Mg(Ga) in calcium thiogallate (CaGa2S4) (space group P21/c) was studied in the study of a defect (r2SCAN, along one configuration coordinate), where its defect emission linewidth (FWHM) at T = 300 K equals 0.51 eV and its HR factor of the defect equals 27.2.
Within r2SCAN meta-GGA, lithium lead scandium oxide (LiPbScO4) (space group Imma) is found to have an average Bader charge of Li of 0.92 e, an average Bader charge of Pb of 2.07 e, an average Bader charge of Sc of 2.10 e and an average Bader charge of O of -1.27 e.
Within MACE-MPA-0 (machine-learned potential), NbCoSi (space group P4/nmm) is found to have a bulk modulus of 198 GPa.
Within HSE06 hybrid DFT, F(i) in a-Y0.4O0.6 (site-averaged, E_F − E_VBM = 0, F2 molecules as the reservoir) (remark: this method failed its lab check; a learned potential made the glass; the carrier often lies away from the defect) is found to have a formation energy in charge state 0 of -2.05 eV.
Within r2SCAN meta-GGA, intermetallic Ta2MoMn (space group Fm-3m) is found to have a Fermi-level density of states g(E_F) in the presence of SOC of 0.42 per eV per atom.
tin silicide (SnSi3) (space group Cmcm) (biaxial ε_∥ = -2%, (001) plane) was studied in SG4, where its average DOS within approximately ±0.2 eV of the Fermi level equals 0.187 states/eV per atom, its elastic strain energy equals 8.646 meV atom⁻¹ and its ⟨σ_∥⟩ (tension positive) equals -2.941 GPa.
BaO10Sc2Si3 (space group P21/m) was studied in GW (G₀W₀@r2SCAN), where its calculated E_g^dir equals 8.36 eV, its renormalisation factor Z at the valence-band maximum equals 0.79, its quasiparticle weight at the conduction band minimum equals 0.80, its calculated band gap including spin-orbit coupling equals 8.31 eV and its calculated lowest direct bandgap including spin-orbit interaction equals 8.36 eV.
intermetallic BaCuInSn2 (space group Imm2) was studied in r2SCAN meta-GGA, where its CIE L* equals 81, its CIELAB a* equals 0.00, its b* coordinate in CIELAB colour space equals -2 and its CIELAB chroma C* equals 2.
The (0001) surface plane of lanthanum fluoride selenide (LaSeF) (space group P63/mmc) (outermost layer a half-occupied layer of Se, subsurface LaF, from the bulk band edges) was studied in r2SCAN meta-GGA, where its surface electron affinity (EA) equals 4.72 eV.
Within r2SCAN meta-GGA, TiCu2Al on β-Ga2O3(100) is found to have an interfacial energy γ of -1.36 J m⁻².
magnesium mercury telluride (Mg2HgTe3) (space group Imm2) (temperature: 300, mass of: Hg, mass: 24.3) was studied in Boltzmann equation in r2SCAN+rVV10, with Hg's mass set to 24.3, where its relative coherence contribution to the lattice thermal conductivity at 300 K (BTE, r2SCAN, one element's mass changed) equals 3.00 %, its 4-phonon to total scattering rate ratio τ_4ph⁻¹/τ_tot⁻¹ for heat-carrying modes with one element's mass rescaled (phonon BTE, r2SCAN, 300 K) equals 30.0 %, its phonon MFP at 50% κ_L accumulation at 300 K from the r2SCAN BTE with the atomic mass of one element modified equals 113.9 nm, its κ_L along a at 300 K (BTE, r2SCAN, one element's mass modified) equals 3.66 W m⁻¹ K⁻¹, its b-direction κ_ph at 300 K from the Peierls–Boltzmann equation at the r²SCAN level, with one element assigned a different atomic mass equals 4.52 W m⁻¹ K⁻¹ and its κ_ph ∥ c (300 K, phonon BTE, DFT-r2SCAN, modified mass for one element) equals 3.99 W m⁻¹ K⁻¹.
Within HSE06 on a learned potential's paths, Tl diffusing interstitially in thallium mercury chloride (TlHg5Cl11) (space group C2/m) (ion charge: 1, path: the easiest) is found to have an activation barrier for hopping of 0.75 eV.
intermetallic SrPtSn (space group P4/nmm) was studied in HISS, where its volume equals 27.1 Å^3/atom. When SrPtSn (Pnma) is measured, the volume is 23.97 Å³/atom (diffraction).
Ga3O7P (space group R3m) was studied in HSE06 hybrid DFT, where its calculated E_g^dir equals 5.43 eV and its calculated band gap including spin-orbit coupling equals 5.43 eV.
Within PET-OMat-S (machine-learned potential), Al5AsSb4 (space group R3m) (uniaxially strained by +3% along [1-100]) is found to have a lowest zone-center optical phonon frequency (negative if imaginary) of 37.81 cm^-1.
Within vdW-DF2, tin scandium selenide (SnSc4Se7) (space group P-3m1) is found to have an average electron effective mass of 3.35 m_0.
AsBa2BiHg (space group Cc) was studied in HSE06 hybrid DFT, where its calculated gap between the highest occupied and lowest unoccupied levels equals 0.018 eV.
C10H16ClN (space group P21) was studied in r2SCAN+rVV10, where its average Bader charge of C equals 0.02 e, its average Bader charge of H equals 0.10 e, its average Bader charge of N equals -1.13 e and its average Bader charge of Cl equals -0.76 e.
Ni3Ag (space group Pm-3m) (on the lattice of Ni3In) was studied in DFT (PBEsol), where its lowest zone-center optical phonon frequency (negative if imaginary) equals 125.9 cm^-1.
BaMgZn (space group P4/nmm) was studied in DFT (PBEsol), where its lowest zone-center optical phonon frequency (negative if imaginary) equals 58.99 cm^-1, its ab-plane electron-phonon resistivity at 300 K equals 24.96 μΩ cm, its electron-phonon coupling constant λ equals 0.456 and its mean free path l_e of conduction electrons at 300 K equals 5.018 nm.
Within BLYP, Cs2NaIrO6 (space group Fm-3m) (remark: doubtful: it includes the strain energy of another functional's geometry) is found to have a ΔE_f of -1.08 eV per atom.
The (001) surface plane of Ag2HgSe4Si (space group I-42m) (outermost layer a half-occupied layer of Ag, subsurface 2 Se) was studied in r2SCAN+rVV10, where its average surface stress (f_xx + f_yy)/2 (positive in tension) equals 0.2 N/m.
In0.4375Al0.5625As0.0625P0.9375/Al0.4375Ga0.5625As, pseudomorphic on GaAs(001) was studied in HSE06 with spin–orbit coupling, where its conduction band step from the first layer to the second layer equals 0.262 eV, its valence band step from the second layer to the first layer equals -0.494 eV, its calculated energy gap of the first layer equals 2.147 eV and its calculated energy gap of the second layer equals 1.916 eV.
Mg3Se2Te (space group Cc) was studied in r2SCAN meta-GGA, where its calculated lowest direct bandgap equals 2.982 eV.